First-principles data

TaTiFe4 in F-43m, #216; PBEsol; lowest q = 0 optical phonon frequency ν_opt (minus sign if imaginary): 145.0 cm⁻¹
Fe2Ir in Cmcm; r2SCAN (remark: metallic, and in good metals electrons carry most of the heat); electronic thermal conductivity at 300 K from the Wiedemann–Franz law (PBEsol): 39 W m⁻¹ K⁻¹; B/G: 2.14; longitudinal sound velocity: 5.28 km/s; shear-wave speed c_s: 2.83 km/s; mean sound speed: 3.17 km/s; θ_D: 400 K; minimum lattice thermal conductivity κ_min: 1.1 W m⁻¹ K⁻¹
FeRhPt in P4/nmm; PBEsol+SOC; density of states within about 0.2 eV of the Fermi energy: 1.094 states/eV per atom; max. atomic spin moment m_s: 2.639 μB; maximum absolute local orbital moment: 0.059 μB
AlB2-type yttrium disilicide; LDA; V/N: 18.1 Å³/atom [observed: volume 17.53 Å³/atom (diffraction)]
Cs3Sb2(NO3)3F6 in C2/c, #15; r2SCAN; E_f: -1.58 eV atom⁻¹
HfPt9Sn2 in P4/mmm, #123; r2SCAN; ε_2 at 0.5 eV excluding the intraband (Drude) term: 17; ε_2 at 0.75 eV excluding the intraband (Drude) term: 19; ε_2 at 1 eV excluding the intraband (Drude) term: 24; ε_2 at 1.25 eV excluding the intraband (Drude) term: 32; ε_2 at 1.5 eV excluding the intraband (Drude) term: 34; ε_2 at 2 eV excluding the intraband (Drude) term: 37
Ba3Ga2Si4 in C2/m, (001) surface, 8.8 Å film; HSE06 (remark: doubtful: it includes the strain energy of another functional's geometry); specific surface energy: 0.53 J/m2
ScRhP in P-62m, #189; r2SCAN; electric field gradient V_zz at Sc: -0.86 ×10²¹ V/m²; Sc-site field-gradient asymmetry parameter: 0.86; magnitude of e²qQ/h at the Sc site: 4.56 MHz; max. NQR freq. (Sc): 0.899 MHz; electric field gradient V_zz at Rh: -2.90 ×10²¹ V/m²; Rh-site field-gradient asymmetry parameter: 0.81
ZrSnS4 in Pmn21; r2SCAN+rVV10; c-axis hole effective mass: 0.40 m_0; hole effective mass along [100]: 2.9 m_0; hole effective mass along b: 5.8 m_0
PdCuAsO in P4/nmm, #129; PBEsol; V/N: 16.2 Å³/atom
TaRuGe in P-6m2, #187; WC; density of states within about 0.2 eV of the Fermi energy: 0.498 states/eV per atom; Fermi-surface average of v_F: 5.866 10⁵ m/s
Na2TlPTe4 in I-42m, #121; PBEsol (remark: doubtful: it relaxed to a cell whose proportions differ from the given one's by over 8%); harmonic average of the effective mass of holes over crystal directions: 0.549 m_0
Lu2SiO5 in P21/c, at 600 K; r2SCAN; phonon thermal conductivity in the a direction inside one 100 nm grain: 1.4 W m⁻¹ K⁻¹; b-axis lattice thermal conductivity of a single 100 nm grain: 2.1 W m⁻¹ K⁻¹; κ_L along c in a single 100 nm grain: 1.8 W m⁻¹ K⁻¹
BaZnIn in P-6m2, #187; r2SCAN; electric field gradient V_zz at Ba: -1.49 ×10²¹ V/m²; Ba-site field-gradient asymmetry parameter: 0.00; magnitude of e²qQ/h at the Ba site: 8.51 MHz; max. NQR freq. (Ba): 4.26 MHz; electric field gradient V_zz at Zn: 11.3 ×10²¹ V/m²; Zn-site field-gradient asymmetry parameter: 0.00
SrSnSi in C2/m, #12; r2SCAN; electric field gradient V_zz at Sr: -1.70 ×10²¹ V/m²; Sr-site field-gradient asymmetry parameter: 0.25; magnitude of e²qQ/h at the Sr site: 12.5 MHz; max. NQR freq. (Sr): 2.08 MHz; electric field gradient V_zz at Sn: -15.2 ×10²¹ V/m²; Sn-site field-gradient asymmetry parameter: 0.08
Sn2PbBi2 in I4/mmm, #139; HSE06; V/N: 31.4 Å³/atom
a-(ZrO2)0.693(Ta2O5)0.229(Y2O3)0.078; r2SCAN+rVV10 (remark: a learned potential made the glass); density ρ: 6.37 g/cm3
RbKReH9 in Pnma, #62; r2SCAN; average volume of rubidium atoms by Bader partitioning: 27.7 Å³; average volume of potassium atoms by Bader partitioning: 23.7 Å³; average volume of rhenium atoms by Bader partitioning: 13.5 Å³; average volume of hydrogen atoms by Bader partitioning: 9.9 Å³
rock-salt cadmium oxide; HSE12; computed E_g: 1.33 eV [observed: band gap 0.84 eV (100 K, thermoreflectance)]
InAlSb2 in P3m1; PBEsol; lowest q = 0 optical phonon frequency ν_opt (minus sign if imaginary): 36.04 cm⁻¹; direction-averaged lattice contribution to the thermal conductivity at 300 K: 11.74 W m⁻¹ K⁻¹; lattice thermal conductivity perpendicular to the c axis at 300 K: 12.66 W m⁻¹ K⁻¹; lattice contribution to the c-axis thermal conductivity at 300 K: 9.912 W m⁻¹ K⁻¹; average lattice thermal conductivity of the isotopically pure crystal at 300 K: 11.84 W m⁻¹ K⁻¹
Hf3N2 in R3m, #160; r2SCAN; electron count per formula unit in the interstitial region: 0.16
zinc-blende beryllium telluride; HLE16; average high-frequency dielectric constant: 6.271; long-wavelength refractive index n_∞ averaged over polarisation directions: 2.504; birefringence (n_e − n_o): 0.000 [observed: electronic permittivity 6.9, refractive index 2.65 (at 589 nm)]
BiNbO3 in P21, #4; r2SCAN+rVV10; E_f: -2.27 eV atom⁻¹
NbMnFeGa in P-43m, #215; r2SCAN; density ρ: 7.880 g/cm3; mean nearest-neighbour distance: 2.626 Å; lattice parameter a: 6.131 Å; average distance from the Nb site to its 8 nearest neighbors: 2.655 Å
Mn23B3C3 in R3m, #160; r2SCAN; saturation magnetization: 0.15 T; Fermi-level spin polarization: -11 %
Mn2TaS6 in C2/m, #12; r2SCAN+rVV10; density ρ: 4.58 g/cm3
La8As3Te4Se in R-3m, #166; r2SCAN+rVV10; ε_2 at 3 eV excluding the intraband (Drude) term: 5.0; ε_2 at 5 eV excluding the intraband (Drude) term: 8.8
Mg8Pd2Pt in Immm, #71; r2SCAN; colour parameter L*: 84; redness (a*): 10; CIE 1976 b* coordinate: 5; CIELAB chroma: 11
PuAsTe in P4/nmm, #129; LDA; magnetic moment: 1.58 μB per atom
Sn2SeS3 in Pm, #6; r2SCAN+SOC (remark: The undoped crystal's own electrons and holes change the coefficient by 10 μV/K or more up to 10¹⁸ per cm³ at 900 K, and the second set's often at heavier doping and lower temperature too. Those values hang on the gap, and on giving electrons and holes the same relaxation time. r2SCAN usually makes a gap too narrow. HSE06 gives these bands a gap of 1.75 eV); undoped conductivity σ divided by scattering time τ at 900 K: 0.0049 ×10¹⁸ per Ω m s
TlCaTeBr in R3m, #160; r2SCAN+rVV10 shifted to the HSE06 gap; direct absorption edge (α = 1 μm⁻¹): 3.18 eV; computed blueshift of the absorption onset from the bandgap: 0.37 eV; direct absorption edge (α = 10 μm⁻¹): 3.51 eV; α at 589 nm (direct transitions only): 0.00 per μm; theoretical maximum power conversion efficiency of a 0.5 μm thick solar cell from direct absorption: 3.1 %
Ti5Al2C2N in R-3m, #166, neutral nitrogen-site vacancy, pure-element reservoirs, 40-atom supercell; SevenNet-0 (machine-learned potential); E_form: 4.16 eV